Computed values

When CrO4Rb2 (Pnma) is measured, the refractive index is 1.71 (orthorhombic, at 589 nm). Within HSE06, orthorhombic CrO4Rb2 [Pnma] is found to have an electronic part of the relative permittivity (ε_el) of 2.64, a refractive index of 1.63, an optical birefringence of 0.013, a below-bandgap Fresnel reflectance of 0.057 and an electronic polarisability of 10.9 Å³ per formula unit.
Within HSE06, tetragonal ordered Sr0.5Ca0.5S [P4/nmm] is found to have a calculated E_g^dir of 3.39 eV and a calculated band gap with SOC of 3.36 eV.
lanthanum in gold at 750 K was studied in r²SCAN, where its grain-boundary segregation free energy ΔG_seg equals -0.936 eV, its E_seg at the most stable site equals -1.188 eV and its volume misfit of the solute atom equals 16.958 Å^3.
tetragonal C2MoNd2 [P42/mnm] was studied in r²SCAN, where its Nd 5d contribution to N(E_F) in states per eV per Nd atom equals 0.42, its Mo 4d contribution to N(E_F) in states per eV per Mo atom equals 0.78 and its C 2p contribution to N(E_F) in states per eV per C atom equals 0.13.
Ag2PbAuBr8 [P2/m] was studied in r²SCAN+rVV10, where its asymmetry parameter η of the Ag EFG tensor equals 0.43, its V_zz at the Pb nucleus equals -10.8 ×10²¹ V/m² and its asymmetry parameter η of the Pb EFG tensor equals 0.76.
orthorhombic CaIn2Pd [Cmcm] was studied in r²SCAN, where its formation enthalpy equals -0.71 eV/atom.
cubic Ge7Ru3 [Im-3m] was studied in r²SCAN, where its unscreened Drude plasma frequency ħω_p equals 3.08 eV, its position of the lowest plasmon resonance equals 19.65 eV, its solar energy absorption of an opaque layer equals 48 %, its VLT (10 nm film) equals 35 % and its average interband dielectric loss factor ε″ over the 800–2500 nm band equals 38.
triclinic Ag3F14Hf2 [P-1] was studied in r²SCAN shifted to the HSE06 gap, where its RI (long-wavelength limit) equals 1.75, its electronic part of the relative permittivity (ε_el) equals 3.05, its n(589 nm) equals 1.87, its long-wavelength refractive-index anisotropy equals 0.387, its birefringence at 589 nm equals 0.594 and its reciprocal dispersive power equals 5.5.
Experimentally, BaZrO3 (cubic perovskite, Pm-3m) has a highest zone-centre phonon of 520 cm⁻¹ (ceramic, IR spectroscopy). BaZrO3 [R-3c] was studied in r²SCAN (remark: without LO-TO splitting), where its ω_max(Γ) equals 799 1/cm.
Within HSE06+SOC, conduction-band electrons in monoclinic GeO8P2Pb [C2/c] is found to have a thermopower S with 1e+18 carriers/cm³ at 600 K of -583 uV/K, a thermopower S with 1e+19 carriers/cm³ at 600 K of -386 uV/K, a thermopower S with 1e+20 carriers/cm³ at 600 K of -200 uV/K and a thermopower S with 1e+21 carriers/cm³ at 600 K of -64 uV/K.
Within r²SCAN, hexagonal Ge2In3RuSc3 [P-62m] is found to have a V_zz at the Ge nucleus of -5.55 ×10²¹ V/m², an asymmetry parameter η of the Ge EFG tensor of 0.00, an absolute value of eQV_zz/h at the germanium nucleus of 26.3 MHz and a max. NQR freq. (Ge) of 4.38 MHz.
Within r²SCAN, monoclinic Au3Mg4O12Rb3Sb2 [C2/m] is found to have a G of 50 GPa and a Young's modulus of elasticity of 131 GPa.
rhombohedral ordered PbS0.5Se0.5 [R3m] was studied in r²SCAN+rVV10 (remark: without LO-TO splitting), where its ω_max(Γ) equals 205 1/cm.
Within HSE06+SOC, free holes in rhombohedral Br3CsGe [R3m] is found to have a thermopower S with 1e+18 carriers/cm³ at room temperature of 248 uV/K, a thermopower S with 1e+19 carriers/cm³ at room temperature of 91 uV/K and a thermopower S with 1e+20 carriers/cm³ at room temperature of 27 uV/K.
Within r²SCAN, orthorhombic Cs2CuO4Pd [Amm2] is found to have a density-of-states mass of conduction electrons of 10 m_e, an effective density of states for electrons at room temperature of 8.1e+20 cm^-3, a CB1–CB2 separation within the CBM spin channel of 0.01 eV, a m_h* of 20 m_e, a density of states effective mass of holes of 8.2 m_e and an effective density of states at the valence band edge at room temperature of 5.9e+20 cm^-3.
Within HSE06, monoclinic FO2RbSe [P21/m] is found to have a calculated lowest direct band-gap energy E_dir of 5.219 eV and a directional harmonic mean hole mass ⟨1/m_h*⟩⁻¹ of 3.656 m_e.